DFT results

PET-MAD-S 1.6 (machine-learned potential) gives D022 tantalum trialuminide (under 6 GPa) a volume of 15.0 Å³ per atom. In the lab, TaAl3 (I4/mmm) at ambient pressure shows a volume of 15.75 Å³/atom (293 K, diffraction). DFT-r2SCAN predicts that NiLuBC [P4/nmm] has a volume of 11.3 Å³ per atom.